crystal & space group & system & method & remark & result & measured \\
\hline
Na4GeO4 & P-1 & interstitial H (H_{i}), under the most favorable growth conditions for the defect & r2SCAN with HSE06 band edges & - & formation energy for E_F in the middle of the band gap 0.45 eV & - \\
AgCuIn2Te4 & I-4 & - & r2SCAN+SOC & - & atomic volume 32.2 Å^3/atom & - \\
Au2HfAl & Fm-3m & - & r2SCAN+rVV10 & - & formation energy from the elements -0.52 eV per atom & - \\
ordered Mg0.5Hg0.5S & R-3m & at p = 4 GPa & vdW-DF-C09 & - & atomic volume 21.9 Å^3/atom & - \\
hcp Ho & - & (10-11) surface, Ho termination above Ho & DFT (r2SCAN) & - & work function Φ 3.17 eV & Ho (P63/mmc): work function 3.09 eV (thermionic) \\
Ta5AuS & F-43m & - & DFT (r2SCAN) & - & optical reflectivity R at 450 nm 49 %; optical reflectivity R at 550 nm 50 %; optical reflectivity R at 633 nm 53 %; optical reflectivity R at 650 nm 54 % & - \\
InSe & I4/mmm & - & HSE06 + spin-orbit coupling & - & intrinsic σ/τ at 300 K 0.26 ×10¹⁸ per Ω m s; intrinsic σ/τ at 600 K 2.5 ×10¹⁸ per Ω m s; intrinsic σ/τ at 900 K 6.7 ×10¹⁸ per Ω m s & - \\
type-I clathrate Ba4Au3Ge20 & - & - & DFT (r2SCAN) & - & atomic volume 23.6 Å^3/atom & volume 23.32 Å³/atom (diffraction) \\
beta-Ga2O3 & - & vacancy-vacancy pair (Va_{O}–Va_{Ga}) & hybrid DFT (HSE06) & a lower state of v_Ga–v_O(+2) may be missing; v_Ga–v_O can rearrange into a lower defect & (2+/0) defect level above the top of the valence band 1.17 eV; (2+/0) defect level below the bottom of the conduction band 3.01 eV & - \\
Na4Zn3S5 & Pnma & P-on-S substitution (P_{S}) & r2SCAN, against HSE06's band edges & - & position of the defect's donor level below E_CBM 2.28 eV; E_A − E_V 1.27 eV; ionisation energy of the defect's deepest level with respect to the closer band edge 1.27 eV & - \\
SrCaS6 & C2 & - & DFT (r2SCAN) & - & energy separation between the two highest valence bands 0.88 eV & - \\
C8H24Ga2N2 & P21/c & - & HSE06+D3 & - & theoretical VBM–CBM gap 6.23 eV & - \\